scheelite strontium tungstate in I4_1/a, point defect W(i) by r2SCAN with HSE06 band edges (remark: further charges may be stable) => transition level above valence band (+1/0) 4.12 eV, transition level below conduction band (+1/0) 1.92 eV
B2 MnZn in Pm-3m by r2SCAN => volume 14.1 Å³ per atom [experiment: volume = 14.47 Å³/atom (diffraction)]
Hg2SiF5 in Cm by r2SCAN+rVV10 => calculated band gap 0.00 eV
K2AuCuSe2 in C2/m by r2SCAN => lowest optical phonon at the zone centre (negative if imaginary) 25.05 cm⁻¹, mean electronic relative permittivity 4.776, long-wavelength refractive index (mean over directions) 2.185
amorphous Fe73B27 by r2SCAN (remark: a learned potential made the glass) => density 7.219 g/cm³, mean coordination 11.995, mean bond length 2.426 Å, formation energy -0.013 eV/atom
AlB2-type uranium diboride by r2SCAN+rVV10 => formation energy -0.60 eV per atom [experiment: formation enthalpy = -164.43 kJ/mol, or -0.56807 eV/atom (298 K)]
NaBaSn2 in Amm2 by r2SCAN+rVV10 => density 4.62 g/cm³, energy above competing phases 57 meV/atom, cohesive energy 3.12 eV/atom, states at Fermi level 0.31 per eV per atom
V2O3(SeO3)2 in P2_1/c, point defect Pm(V), site 4e at 0.39 0.13 0.63 by HSE06 (remark: 4f levels left out) => transition level above valence band (+1/0) 1.20 eV, transition level below conduction band (+1/0) 2.10 eV, transition level above valence band (0/-2) 2.07 eV, transition level below conduction band (0/-2) 1.23 eV
In4S3Se3 in Pm, isolated sheet, 1 layer by PBEsol+D3 (remark: doubtful) => surface electron affinity 4.50 eV
CuNiMnTe3 in P2_1/m by r2SCAN+rVV10 => layer thickness between outermost nuclei 3.83 Å, layer spacing in the crystal 6.72 Å, shortest contact between layers 3.82 Å
Pd7ZnAs2 in I4/mmm by r2SCAN => shear modulus 46.1 GPa, Young's modulus 126 GPa, Poisson ratio 0.37, density 10.1 g/cm³, hydrostatic bulk modulus 158 GPa, universal anisotropy index 0.34
NaMgPuCl6 in P-31c by r2SCAN+rVV10 => site moments (Pu) 4.71 μB